Formula, Symmetry, System, Functional, Remark, Result, measured
CsPbIrH6, P3m1, -, DFT (r2SCAN), -, volume 15.7 Å³/atom, -
CaNi2Al9, I41/amd, -, DFT (r2SCAN), -, mean Bader charge (Ca) 1.35 e; mean Bader charge (Ni) -2.84 e; mean Bader charge (Al) 0.48 e, -
Ga2TeSe4, I4/m, interstitial H, r2SCAN+rVV10 with HSE06 band edges, -, unpaired electrons (charge +1) 0.00; unpaired electrons (charge 0) 1; unpaired electrons (charge -1) 0.00, -
Cu13Au2, P-1, -, DFT (r2SCAN), -, plasma frequency 7.23 eV; rms Fermi velocity 9.30 ×10⁵ m/s; resistivity times mean free path 9.22 ×10⁻¹⁶ Ω m²; lowest plasma frequency 6.85 eV; highest plasma frequency 7.69 eV; resistivity times mean free path along best axis 8.43 ×10⁻¹⁶ Ω m², -
CsPt(HF2)F4, C2, -, DFT (r2SCAN), -, "electrons per atom (filled shells, Cs 5p) 6.0; band centre from the valence band top (filled shells, Cs 5p) -5.27 eV; electrons per atom (filled shells, Pt 5d) 7.4; band centre from the valence band top (filled shells, Pt 5d) -3.20 eV; electrons per atom (filled shells, H 1s) 0.3; band centre from the valence band top (filled shells, H 1s) -8.58 eV", -
monoclinic NiP2, C2/c, at 300 K, DFT (r2SCAN), -, lattice thermal conductivity 45 W/(m K); isotopically pure lattice thermal conductivity 47 W/(m K); lattice thermal conductivity in 100 nm grains 20 W/(m K); lattice thermal diffusivity 19 mm²/s; isochoric heat capacity 2.33 MJ/(m³ K); heat capacity weighted anharmonic linewidth percent of frequency 0.33, -
BaAgGe2, Cmcm, -, DFT (r2SCAN), -, nearest neighbours (Ge–Ge) 2.58 Å; nearest neighbours (Ag–Ge) 2.64 Å; nearest neighbours (Ba–Ge) 3.47 Å, -
Ti2Ag2Cu2InAl, P-4m2, -, PET-OMat-S (machine-learned potential), -, energy of formation -0.09 eV/atom, -
TaPd, P4/mmm, -, SevenNet-0 (machine-learned potential), -, volume 16.6 Å³/atom, -
Ho2Ni2In, Cmmm, -, DFT (r2SCAN), -, reflectance (450 nm) 49 %; reflectance (550 nm) 52 %; reflectance (633 nm) 59 %; reflectance (650 nm) 59 %, -
InAl2GaP3As, Amm2, -, hybrid DFT (HSE06), -, density 3.780 g/cm³; mean distance to the nearest neighbour 2.398 Å; lattice constant a 3.981 Å; lattice constant b 7.976 Å; lattice constant c 11.24 Å; mean distance from Ga to its 4 nearest neighbours 2.427 Å, -
VNiPd4, C2/m, -, DFT (r2SCAN), -, magnetisation 0.14 T; spin polarisation at Fermi level 51 %, -
In0.8125Al0.1875As0.75Sb0.25/GaSb on GaSb(001), -, -, HSE06+SOC, -, electron barrier from the first layer into the second 0.613 eV; hole barrier from the first layer into the second -0.457 eV; calculated first layer's gap 0.434 eV; calculated second layer's gap 0.589 eV, -
β-molybdenum digermanide, -, 600 K, DFT (r2SCAN), "metallic, and in good metals electrons carry most of the heat; by r2SCAN, their part is 27 W/(m K) at 300 K; the lattice part leaves out scattering by electrons, so may be too high", lattice thermal conductivity (a) 11 W/(m K); lattice thermal conductivity (b) 11 W/(m K); lattice thermal conductivity (c) 8.8 W/(m K), -
KGd2CuS4, Cmcm, -, r2SCAN shifted to the HSE06 gap, -, refractive index at 589 nm (along a) 2.56; refractive index at 589 nm (along b) 2.48; refractive index at 589 nm (along c) 2.66, -
Sr3Pd2Bi4, C2/m, -, r2SCAN+rVV10, -, mean interband ε2 from 800 to 2500 nm 15, -
CuAlGeTe4, I-4, mobile holes (h⁺), HSE06+SOC, -, Seebeck coefficient at 600 K (doping 1e+18 per cm³) 509 μV/K; Seebeck coefficient at 600 K (doping 1e+19 per cm³) 332 μV/K; Seebeck coefficient at 600 K (doping 1e+20 per cm³) 178 μV/K; Seebeck coefficient at 600 K (doping 1e+21 per cm³) 74 μV/K, -
BaSrAl, Cmcm, -, DFT (r2SCAN), -, magnetisation 0.047 T; spin polarisation at Fermi level -10 %, -
C12H14N2, P21, -, r2SCAN+rVV10, -, energy of formation -0.06 eV/atom, -
InAl3AsSb3, Cm, "(010) facet, 6.5 Å thick layer", HSEsol, -, surface electron affinity 4.74 eV, -
SrBiO2(NO3), Cm, -, DFT (r2SCAN), -, electronic permittivity 3.43; ionic permittivity 6.38; refractive index 1.85; birefringence 0.135; reflectance below the gap 0.089; electronic polarisability 12.8 Å³ per formula unit, -
La8SnAs5, I-4, -, r2SCAN+rVV10, -, mean Bader charge (La) 1.32 e; mean Bader charge (Sn) -1.74 e; mean Bader charge (As) -1.77 e, -
TaHf2S2Se4, Cm, -, HSE06+D3(BJ), -, calculated band gap 0.00 eV, -
CoPd4Pt, C2/m, -, DFT (r2SCAN), -, elastic constant (C46) -25.5 GPa, -
MgCd2Zn3Se6, P3m1, "neutral Mg-on-Cd antisite (site 1 of 2), 36-atom cell, from the pure elements", PET-OMat-S (machine-learned potential), -, defect formation energy -1.31 eV, -
SrCoSbO5, C2/c, -, r2SCAN+U, -, distance to the next valence band of its spin 0.00 eV, -
MgTe, P3m1, -, DFT (r2SCAN), -, volume 33.8 Å³/atom, MgTe (P63mc): volume 32.42 Å³/atom (diffraction)
LiEuUF8, I-4, -, r2SCAN+U, -, nearest neighbours (Li–F) 1.91 Å; nearest neighbours (U–F) 2.25 Å; nearest neighbours (Eu–F) 2.29 Å, -
Pd4Co5, I4/mmm, in the ferromagnetic phase, DFT (PBEsol), -, energy of formation 0.04 eV/atom, -
Li2AgAsS4, I-42m, -, r2SCAN shifted to the HSE06 gap, -, refractive index at 589 nm (across c) 2.48; refractive index at 589 nm (along c) 2.37, -
Li3Mg5GeSb3, R3m, -, r2SCAN+SOC, -, valence spin splitting 0.00 meV; conduction spin splitting 0.00 meV, -
Ga3AlN2P2, Amm2, -, PET-OMAD-S (machine-learned potential), -, shear modulus (Hill average) 62.15 GPa; Young's modulus (Hill average) 158.3 GPa; Poisson's ratio (Hill average) 0.273; Vickers hardness (empirical estimate) 9.385 GPa; longitudinal speed of sound in a polycrystal 6.689 km/s; transverse speed of sound in a polycrystal 3.736 km/s, -